Calculated properties

* magnesium mercury telluride MgHg2Te3 (I-4m2, tetragonal): GGA-PBE shear modulus (Hill average) 12.74 GPa, Young's modulus (Hill average) 34.00 GPa, elastic constant C11 56.09 GPa, elastic constant C12 18.91 GPa, elastic constant C13 28.84 GPa
* tantalum niobium nitride TaNbN2 (P-6m2, hexagonal): GGA-PBEsol shear modulus (Hill average) 242.9 GPa, Young's modulus (Hill average) 591.9 GPa, elastic constant C11 638.9 GPa, elastic constant C12 218.1 GPa, elastic constant C13 153.4 GPa, elastic constant C33 833.8 GPa
* indium gallium antimonide InGaSb2 (P4/mmm, tetragonal): MACE-MPA-0 (machine-learned potential) shear modulus (Hill average) 18.48 GPa, Young's modulus (Hill average) 49.16 GPa, elastic constant C11 73.38 GPa, elastic constant C12 54.91 GPa, elastic constant C13 17.03 GPa, elastic constant C33 109.2 GPa
* B1 RbI: LDA shear modulus (Hill average) 6.23 GPa, Young's modulus (Hill average) 16.36 GPa, elastic constant C11 37.59 GPa, elastic constant C12 3.17 GPa, elastic constant C44 2.64 GPa, Poisson's ratio (Hill average) 0.314; vs measured: shear modulus 5 GPa, Young's modulus 13 GPa (polycrystal, 298 K), C11 25.73 GPa (300 K), C12 3.82 GPa (cubic, single crystal, 300 K), C44 2.78 GPa (NaCl structure, single crystal, 298 K, adiabatic, ultrasonic), Poisson's ratio 0.303 (isotropic average of measured elastic constants)
* Ti2VCN2 (I4mm, tetragonal): SevenNet-l3i5 (machine-learned potential) shear modulus (Hill average) 142.8 GPa, Young's modulus (Hill average) 362.5 GPa, elastic constant C11 404.2 GPa, elastic constant C12 173.5 GPa, elastic constant C13 161.7 GPa, elastic constant C33 585.0 GPa
* Mg4TlAg3 (Im-3m): PET-OMAD-S (machine-learned potential) shear modulus (Hill average) 21.21 GPa, Young's modulus (Hill average) 56.81 GPa, highest zone-centre vibration of the computed cell 261.0 cm⁻¹, energy of mixing from MgTl and MgAg in the Pm-3m structure 35.69 meV/atom, Poisson's ratio (Hill average) 0.340
* B1 NaH: GGA-PBE shear modulus (Hill average) 19.37 GPa, Young's modulus (Hill average) 45.53 GPa, elastic constant C11 44.14 GPa, elastic constant C12 12.96 GPa, elastic constant C44 22.40 GPa
* GaAl2BN4 (I-42m, tetragonal): PET-OMat-S (machine-learned potential) shear modulus (Hill average) 145.4 GPa, Young's modulus (Hill average) 355.8 GPa, elastic constant C11 343.9 GPa, elastic constant C12 151.4 GPa, elastic constant C13 151.3 GPa, elastic constant C33 336.1 GPa
* defect chalcopyrite CdGa2S4 (I-4, tetragonal), P = 1.5 GPa: PET-OMAD-S (machine-learned potential) shear modulus (Hill average) 23.15 GPa, Young's modulus (Hill average) 59.50 GPa, elastic constant C11 65.62 GPa, elastic constant C12 30.78 GPa, elastic constant C13 39.96 GPa, elastic constant C33 63.83 GPa
* rock-salt SrO (Fm-3m): GGA-PBE shear modulus (Hill average) 55.69 GPa, Young's modulus (Hill average) 137.0 GPa, elastic constant C11 161.9 GPa, elastic constant C12 46.11 GPa, elastic constant C44 54.27 GPa, Poisson's ratio (Hill average) 0.230; vs measured: shear modulus 58.69 GPa (rock salt, single crystal, 298 K, Hill average from single-crystal constants, ultrasonic pulse), Young's modulus 146.9 GPa (240 K, Hill average of single-crystal elastic constants), C11 173 GPa, C12 45 GPa (NaCl type, single crystal, 298 K), C44 55.6 GPa (rocksalt), Poisson's ratio 0.235 (isotropic average of measured elastic constants)
* lutetium indium nitride Lu2InN3 (Immm, orthorhombic): GGA-PBE shear modulus (Hill average) 109.8 GPa, Young's modulus (Hill average) 271.2 GPa, Poisson's ratio (Hill average) 0.236, longitudinal speed of sound in a polycrystal 5.489 km/s, transverse speed of sound in a polycrystal 3.228 km/s
* matlockite-type BaFCl (P4/nmm, tetragonal), P = 6 GPa: GGA-PBEsol shear modulus (Hill average) 25.33 GPa, Young's modulus (Hill average) 68.38 GPa, elastic constant C11 108.5 GPa, elastic constant C12 54.12 GPa, elastic constant C13 63.98 GPa; vs measured: BaFCl (P4/nmm) at ambient pressure: C11 71.9 GPa (sound velocities), C12 28.2 GPa (sound velocities), C13 31.9 GPa (sound velocities)
* rhombohedral KNbO3: PET-OMAD-S (machine-learned potential) shear modulus (Hill average) 42.69 GPa, Young's modulus (Hill average) 114.8 GPa, highest zone-centre vibration of the computed cell 874.0 cm⁻¹, Poisson's ratio (Hill average) 0.345, longitudinal speed of sound in a polycrystal 6.225 km/s, transverse speed of sound in a polycrystal 3.031 km/s
* galena (PbS) (Fm-3m), at 3 GPa: GGA-PBEsol shear modulus (Hill average) 35.14 GPa, Young's modulus (Hill average) 90.81 GPa, elastic constant C11 182.1 GPa, elastic constant C12 18.08 GPa, elastic constant C44 18.28 GPa, Poisson's ratio (Hill average) 0.292; vs measured: PbS (Fm-3m) at ambient pressure: Young's modulus 70.2 GPa (300 K, from measured sound speeds, ultrasonic pulse-echo), C44 23 GPa (300 K); PbS (cubic, Fm-3m) at ambient pressure: Poisson's ratio 0.27 (polycrystal, 293 K); PbS (galena, Fm-3m) at ambient pressure: shear modulus 31.9 GPa (298 K, Voigt-Reuss-Hill average), C11 127 GPa (single crystal, 298 K), C12 29.8 GPa (single crystal, 298 K)
* Al4AsN3 (P-43m, cubic): GGA-PBEsol shear modulus (Hill average) 68.79 GPa, Young's modulus (Hill average) 178.5 GPa, highest zone-centre vibration of the computed cell 537.9 cm⁻¹, energy of mixing from AlAs and AlN in the F-43m structure 364.3 meV/atom, Poisson's ratio (Hill average) 0.297, Vickers hardness (empirical estimate) 10.39 GPa
* Sr2SO (P4/mmm, tetragonal): GGA-PBEsol shear modulus (Hill average) 42.53 GPa, Young's modulus (Hill average) 104.5 GPa, highest zone-centre vibration of the computed cell 287.2 cm⁻¹, Poisson's ratio (Hill average) 0.228, longitudinal speed of sound in a polycrystal 5.388 km/s, transverse speed of sound in a polycrystal 3.199 km/s
* HgZnSSe (R3m, rhombohedral): PET-OMAD-S (machine-learned potential) shear modulus (Hill average) 20.83 GPa, Young's modulus (Hill average) 55.85 GPa, elastic constant C11 85.50 GPa, elastic constant C12 39.47 GPa, elastic constant C13 41.90 GPa, elastic constant C33 113.3 GPa
* BeSO4 (I-4), -2% biaxial strain in the (001) plane: GGA-PBEsol shear modulus (Hill average) 34.67 GPa, Young's modulus (Hill average) 78.37 GPa, elastic constant C11 82.90 GPa, elastic constant C12 -18.99 GPa, elastic constant C13 29.32 GPa
* rock-salt BaTe (Fm-3m, cubic): PET-OMAD-S (machine-learned potential) shear modulus (Hill average) 15.68 GPa, Young's modulus (Hill average) 40.08 GPa, elastic constant C11 72.89 GPa, elastic constant C12 8.63 GPa, elastic constant C44 9.27 GPa, highest zone-centre vibration of the computed cell 98.98 cm⁻¹
* Zr2TaC3 (I4/mmm): PET-OMAD-S (machine-learned potential) shear modulus (Hill average) 159.3 GPa, Young's modulus (Hill average) 389.9 GPa, elastic constant C11 438.1 GPa, elastic constant C12 189.7 GPa, elastic constant C13 76.81 GPa, elastic constant C33 551.5 GPa
* intermetallic CsAu (Pm-3m, cubic), P = 1.5 GPa: GGA-PBEsol shear modulus (Hill average) 9.64 GPa, Young's modulus (Hill average) 25.35 GPa, elastic constant C11 28.79 GPa, elastic constant C12 19.80 GPa, elastic constant C44 15.96 GPa
* T2-MgAl2C2 (P-3m1, trigonal), -1.6% biaxial strain parallel to (11-20): GGA-PBEsol shear modulus (Hill average) 104.0 GPa, Young's modulus (Hill average) 254.2 GPa, energy relative to the unstrained cell 5.856 meV/atom, mean in-plane stress, positive in tension -5.090 GPa, Poisson's ratio (Hill average) 0.222
* NaCl-type CsF: GGA-PBEsol shear modulus (Hill average) 10.95 GPa, Young's modulus (Hill average) 28.81 GPa, elastic constant C11 50.32 GPa, elastic constant C12 13.79 GPa, elastic constant C44 7.68 GPa, Poisson's ratio (Hill average) 0.315; vs measured: shear modulus 9.61 GPa (NaCl structure, polycrystal, 298 K, Voigt-Reuss-Hill average of single-crystal constants, from single-crystal elastic constants), Young's modulus 25.41 GPa (NaCl structure, polycrystal, 298 K, Voigt-Reuss-Hill average of single-crystal constants, from single-crystal elastic constants), C11 50.8 GPa (300 K), C12 13.8 GPa (NaCl structure, single crystal, 298 K, adiabatic, ultrasonic), C44 7.03 GPa (NaCl structure, single crystal, 298 K, adiabatic, ultrasonic), Poisson's ratio 0.318 (Voigt-Reuss-Hill average of Haussühl's measured elastic constants)
* beryllium zinc sulfide BeZnS2 (P3m1, trigonal): PET-OMAD-S (machine-learned potential) shear modulus (Hill average) 45.72 GPa, Young's modulus (Hill average) 116.2 GPa, elastic constant C11 143.7 GPa, elastic constant C12 57.72 GPa, elastic constant C13 42.93 GPa, elastic constant C33 188.4 GPa
* intermetallic NiRh3Al4 (Im-3m, cubic): PET-OMAD-S (machine-learned potential) shear modulus (Hill average) 74.23 GPa, Young's modulus (Hill average) 196.2 GPa, highest zone-centre vibration of the computed cell 349.2 cm⁻¹, energy of mixing from NiAl and RhAl in the Pm-3m structure 22.78 meV/atom, Poisson's ratio (Hill average) 0.321
* rutile MgF2: GGA-PBEsol shear modulus (Hill average) 51.74 GPa, Young's modulus (Hill average) 132.7 GPa, elastic constant C11 136.9 GPa, elastic constant C12 92.01 GPa, elastic constant C13 64.34 GPa, elastic constant C33 201.0 GPa; vs measured: shear modulus 53.9 GPa, Young's modulus 114 GPa (polycrystal), C11 140.2 GPa (sellaite, single crystal), C12 87 GPa (tetragonal, single crystal, 298 K), C13 62 GPa (single crystal), C33 201 GPa (single crystal)
* B2 AuZn (Pm-3m): PET-OMAD-S (machine-learned potential) shear modulus (Hill average) 20.46 GPa, Young's modulus (Hill average) 58.31 GPa, elastic constant C11 135.3 GPa, elastic constant C12 127.6 GPa, elastic constant C44 51.18 GPa, Poisson's ratio (Hill average) 0.425; vs measured: C11 147.4 GPa (single crystal, experiment), C12 126.3 GPa (single crystal, ultrasonic pulse echo), C44 66.6 GPa (single crystal, 0 K, resonant ultrasound spectroscopy)
* TiSiC2 (P-4m2): PET-MAD-S 1.6 (machine-learned potential) shear modulus (Hill average) 81.90 GPa, Young's modulus (Hill average) 214.8 GPa, elastic constant C11 359.4 GPa, elastic constant C12 71.21 GPa, elastic constant C13 142.1 GPa, elastic constant C33 276.3 GPa
* intermetallic Ag2CuTi (P3m1, trigonal): EAM (force field) shear modulus (Hill average) 33.41 GPa, Young's modulus (Hill average) 90.84 GPa, elastic constant C11 154.7 GPa, elastic constant C12 96.45 GPa, elastic constant C13 71.17 GPa, elastic constant C33 182.7 GPa
* MgGeSe3 (R-3, rhombohedral): PET-OMAD-S (machine-learned potential) shear modulus (Hill average) 21.99 GPa, Young's modulus (Hill average) 58.89 GPa, elastic constant C11 103.3 GPa, elastic constant C12 50.15 GPa, elastic constant C13 40.50 GPa, elastic constant C33 84.41 GPa
* calcium gallium tin hydride CaGaSnH (P3m1, trigonal): GGA-PBEsol shear modulus (Hill average) 32.88 GPa, Young's modulus (Hill average) 79.96 GPa, elastic constant C11 118.7 GPa, elastic constant C12 36.36 GPa, elastic constant C13 20.84 GPa
* mercury zinc telluride HgZnTe2 (R3m, rhombohedral): GGA-PBEsol shear modulus (Hill average) 17.61 GPa, Young's modulus (Hill average) 46.73 GPa, elastic constant C11 71.14 GPa, elastic constant C12 32.44 GPa, elastic constant C13 29.61 GPa, elastic constant C33 79.79 GPa